With M06-SX, we obtain for orthorhombic Ga$_3$AlP$_2$N$_2$ (Pmm2) a calculated band gap of 0.51 eV. With DD-RSH-CAM, we obtain for rhombohedral Zn$_2$SSe (R3m) a calculated band gap of 3.08 eV. Calculations on Fe2(SeO3)3 (P63/m) with HSE06+D3 (remark: D3 may have made this false) yield a calculated band gap of 3.70 eV. Calculations on orthorhombic Tl$_2$In$_2$SeS$_3$ (Fmm2) with r2SCAN+rVV10 yield a calculated band gap of 1.07 eV. When Tl2In2SeS3 (layered, TlInS2 structural analog, C2/c) is measured, the band gap is 2.18 eV (300 K, optical transmission and reflection). Calculations on monoclinic Tl$_2$InUTe$_4$ (P2/m) with HSE06 hybrid DFT yield a calculated band gap of 0.00 eV. Calculations on orthorhombic Ag$_5$CrCl$_8$ (Cmmm) with r2SCAN+U yield a calculated band gap of 1.36 eV. Calculations on cubic La$_2$CuSi (Fm-3m) with HSE06 hybrid DFT yield a calculated band gap of 0.00 eV. With DFT-LDA, we obtain for orthorhombic CaAsP (Pna2$_1$) a calculated band gap of 1.06 eV. With HSE06 hybrid DFT, we obtain for rhombohedral GaGeSe (R-3m) a calculated band gap of 1.02 eV. Calculations on orthorhombic WVC$_2$ (Pmm2) with HISS yield a calculated band gap of 0.00 eV. With HSE06 hybrid DFT, we obtain for A-site-ordered perovskite BaLaCo$_2$O$_6$ (P4/mmm) a calculated band gap of 0.00 eV. With HSE06 hybrid DFT, we obtain for monoclinic La$_4$SiTeS$_2$ (P2/m) a calculated band gap of 0.00 eV. Calculations on monoclinic Al$_2$Si$_2$O$_7$ (C2/c) with evGW0 yield a calculated band gap of 9.21 eV. With HSE06 hybrid DFT, we obtain for cubic Ba$_2$BiInO$_6$ (Pn-3) a calculated band gap of 1.12 eV. With HSE06 hybrid DFT, we obtain for monoclinic BaSrRhO$_3$ (C2/m) a calculated band gap of 0.00 eV. Calculations on rhombohedral V$_3$PO$_7$ (R3m) (spins 120° order) with HSE06 hybrid DFT yield a calculated band gap of 3.20 eV. Calculations on hexagonal Mg$_3$RhAu$_2$Ga$_3$ (P-62m) with r2SCAN meta-GGA yield a calculated band gap of 0.00 eV. With HSE06 hybrid DFT, we obtain for trigonal BiMnPaO$_6$ (P312) a calculated band gap of 1.70 eV. With r2SCAN+rVV10, we obtain for monoclinic CsPbBeCl$_5$ (C2/c) a calculated band gap of 3.65 eV. Calculations on trigonal B$_2$AsP (P3m1) (2 + 2 superlattice) with HSE06 hybrid DFT yield a calculated band gap of 1.64 eV. Calculations on orthorhombic MgRh$_2$Pt (Imma) with HSE06 hybrid DFT yield a calculated band gap of 0.00 eV. Calculations on hexagonal Nb$_3$Se$_4$ (P6$_3$/m) with DFT-LDA yield a calculated band gap of 0.00 eV. As measured, it has a band gap of 0 eV (a metal, no gap). With OFR2, we obtain for NbFe6Ir (P4/mmm) a calculated band gap of 0.00 eV. Calculations on zincospiroffite (Zn$_2$Te$_3$O$_8$) with B3LYP (remark: it relaxed far from the starting structure) yield a calculated band gap of 5.17 eV. Experiment gives it a band gap of 3.75 eV (single crystal, optical absorption). Calculations on triclinic Co$_5$(P$_2$O$_7$)$_4$ (P-1) with HSE06 hybrid DFT yield a calculated band gap of 0.26 eV. With HSE06 hybrid DFT, we obtain for tetragonal ScGaMoO$_6$ (P4$_2$nm) a calculated band gap of 2.88 eV. With GAM, we obtain for RuAuSn4 (P4/mmm) a calculated band gap of 0.00 eV. With HSE06 hybrid DFT, we obtain for LaAu (Cmcm) (on the lattice of LaNi) a calculated band gap of 0.00 eV. With r2SCAN meta-GGA, we obtain for orthorhombic Sr$_2$Ru$_2$O$_7$ (Ima2) a calculated band gap of 0.35 eV. Calculations on monoclinic CdInGaGeN$_4$ (Pc) with QSGW yield a calculated band gap of 2.62 eV. With HSE06 hybrid DFT, we obtain for triclinic C$_{10}$H$_{11}$NO$_2$ (P-1) a calculated band gap of 3.46 eV. With HSE06 hybrid DFT, we obtain for monoclinic Co$_3$Te$_4$ (C2/m) a calculated band gap of 0.00 eV.